We ran HSE06 on GeInO₃ [P3̄1m] and found that its bulk modulus is 118 GPa.

When SrMgPd4Sb2 [R-3m] is calculated with r2SCAN, the bulk modulus is 78 GPa.

We ran HSEsol, Reuss's bound, as under hydrostatic pressure on alunite (Al₃H₆KO₁₄S₂) and found that its bulk modulus is 56 GPa.

When AgAsO₆Pd [P3̄1c] is calculated with r2SCAN, the bulk modulus is 142 GPa.

We ran r2SCAN on AsV [Cmcm] and found that its bulk modulus is 108 GPa.

When Bi₂CoDy₅ [Pnma] is calculated with r²SCAN+rVV10, the bulk modulus is 61 GPa.

When PbPdTl [Fmmm] is calculated with r2SCAN, the bulk modulus is 67 GPa.

When BiRh₄Sb₁₂ [Im3̄] is calculated with r2SCAN, the bulk modulus is 96 GPa.

When O₈PbSi₂Sn [P2/m] is calculated with PET-OMAD-S (machine-learned potential), the bulk modulus is 216 GPa.

When BaGeMg₃N₄ [P1̄] is calculated with r2SCAN, the bulk modulus is 118 GPa.

When AsBa₄Br₂Cl₃ [Imm2] is calculated with PET-OMat-S (machine-learned potential), the bulk modulus is 18 GPa.

In the lab, AlFe3 (Fm-3m) shows a bulk modulus of 147 GPa (sound velocities). When L12 AlFe₃ is calculated with EAM (force field), the bulk modulus is 97 GPa.